crystal & space group & system & method & remark & result & experiment \\
\hline
In2TeSe4 & I4/m & - & r2SCAN+rVV10 shifted to the HSE06 gap & - & refractive index at long wavelengths 3.06; electronic permittivity 9.39; refractive index at 589 nm 3.72; birefringence at long wavelengths 0.570; birefringence at 589 nm 1.069; onset of direct absorption at 1 per μm 2.21 eV & - \\
amorphous Hf59La22Ti19 oxide & - & - & r2SCAN+rVV10 & a learned potential made the glass; this method failed its lab check; its conductivities tend to be low & Allen-Feldman thermal conductivity at 300 K 0.791 W/(m K); thermal diffusivity at 300 K 0.327 mm²/s & - \\
monoclinic C$_5$H$_7$Br$_2$ClN$_2$O & P2$_1$/c & - & r2SCAN+rVV10 shifted to the HSE06 gap & - & refractive index at 589 nm (at 35° from c) 1.58; refractive index at 589 nm (along b) 1.95; refractive index at 589 nm (at 30° from a) 2.01 & - \\
monoclinic K$_2$UOs$_3$O$_{12}$ & C2 & - & HSE06 & - & sizes of the largest moments within atomic spheres (Os) 1.11 μB; sizes of the largest moments within atomic spheres (O) 0.19 μB & - \\
hexagonal NaTlTe$_2$ & P-6m2 & - & r2SCAN+rVV10 & - & interband ε2 (0.5 eV) 14; interband ε2 (0.75 eV) 15; interband ε2 (1 eV) 14; interband ε2 (1.25 eV) 14; interband ε2 (1.5 eV) 12; interband ε2 (2 eV) 5.2 & - \\
tetragonal La$_3$Pd$_2$Si$_2$N$_3$ & I4/mmm & - & r²SCAN & - & unscreened plasma energy of free electrons 3.72 eV; least unscreened plasma energy over polarisations 2.47 eV; lowest plasmon 11.69 eV; sunlight absorbed by an opaque piece 60 %; daylight through a 10 nm film 56 %; width of hyperbolic range 0.00 eV & - \\
hexagonal nickel polonide (NiPo) & P6$_3$/mmc & - & r²SCAN & - & permittivity at 633 nm (ε1) -11; permittivity at 633 nm (ε2) 17 & - \\
monoclinic hafnium disilicide (HfSi$_2$) & P2$_1$/m & spin polarisation off & r²SCAN & - & volume 17.9 Å³ per atom & HfSi2 (Cmcm): volume = 16.23 Å³/atom (diffraction) \\